compound & space group & system & method & B$_0$ [GPa] & observed \\
\hline
NiCu2Al3 & P4/mmm & - & PET-OMAD-S (machine-learned potential) & 131 & - \\
TaWTiRu & F-43m & - & DFT-PBEsol & 248 & - \\
InCr$_3$N & Pm$\bar{3}$m, no. 221 & - & DFT-PBEsol & 243 & - \\
Nb$_3$Cs$_2$O$_5$Cl$_7$ & C2/c, no. 15 & - & r²SCAN+rVV10 & 35 & - \\
beta-manganese dioxide & - & - & r²SCAN+U & 250 & bulk modulus 260 GPa (pyrolusite, isothermal) \\
Ta$_2$Hf$_4$N$_5$ & R$\bar{3}$m, no. 166 & - & DFT-r2SCAN & 284 & - \\
CsCl-type cesium iodide & Pm$\bar{3}$m, no. 221 & - & DFT-PBEsol & 13 & bulk modulus 12.6 GPa (295 K, average of room-temperature measurements in Landolt-Börnstein) \\
ReWB$_2$ & Amm2, no. 38 & - & DFT-r2SCAN & 364 & - \\
Co$_4$Hf$_3$Si$_4$ & Immm, no. 71 & - & DFT-PBE & 186 & - \\
Mg$_2$SrN$_2$ & P$\bar{3}$m1, no. 164 & +1.6% biaxial strain in the (0001) plane & DFT-PBEsol & 90 & - \\
Zn$_{12}$Lu & I4/mmm, no. 139 & - & DFT-r2SCAN & 97 & - \\
rock-salt barium sulfide & Fm$\bar{3}$m, no. 225 & - & DFT-PBEsol & 47 & bulk modulus 55.1 GPa (diamond-anvil powder XRD) \\
WTaN$_2$ & Pmmn, no. 59 & - & DFT-r2SCAN & 362 & - \\
antifluorite rubidium selenide & - & - & DFT-PBEsol & 15 & - \\
zinc metasilicate (ZnSiO$_3$) & R$\bar{3}$c, no. 167 & - & MACE-MPA-0 (machine-learned potential) & 106 & ZnSiO3 (high-pressure P21/c clinopyroxene): bulk modulus 68 GPa (K0 of high-pressure phase) \\
VTaN$_2$ & P$\bar{6}$m2, no. 187 & - & DFT-PBEsol & 347 & - \\
Fe$_4$ThYGe$_4$ & P4/mmm, no. 123 & - & DFT-PBEsol & 149 & - \\
germanium carbide (GeC) & R$\bar{3}$m, no. 166 & +1.2% uniaxial strain along [0001] & DFT-PBEsol & 155 & - \\
Na$_4$SiSe$_4$ & P$\bar{4}$2$_1$c, no. 114 & - & DFT-PBE & 16 & - \\
LaPtSb & P63mc & - & r²SCAN+rVV10 & 89 & - \\
L12 Pd3Sn & Pm-3m & - & DFT-PBEsol & 179 & - \\
lithium indium oxide (LiInO$_2$) & I4$_1$/amd, no. 141 & - & PET-OMAD-S (machine-learned potential) & 114 & - \\
Mo$_2$WTa & F$\bar{4}$3m, no. 216 & - & SevenNet-l3i5 (machine-learned potential) & 285 & - \\
PdOs$_5$Re$_4$ & Amm2, no. 38 & - & DFT-r2SCAN & 395 & - \\
cubic scandium nitride & - & - & DFT-PBEsol & 215 & bulk modulus 221 GPa (powder, synchrotron XRD in a diamond anvil cell to 53.9 GPa) \\
CsCl-type rhodium aluminide & - & - & DFT-PBEsol & 213 & - \\
AuBe5 & F-43m & - & DFT-r2SCAN & 145 & - \\
Li$_2$HCl & P4/mmm, no. 123 & - & DFT-PBEsol & 34 & - \\
La$_2$SbP & P4/mmm, no. 123 & - & DFT-PBEsol & 65 & - \\
AgLi$_3$Br$_4$ & Pm$\bar{3}$m, no. 221 & - & DFT-PBEsol & 35 & - \\
CdScGe & P6$_3$mc, no. 186 & - & SevenNet-l3i5 (machine-learned potential) & 70 & - \\
LuMgNi2P2 & P63/mmc & - & DFT-r2SCAN & 115 & - \\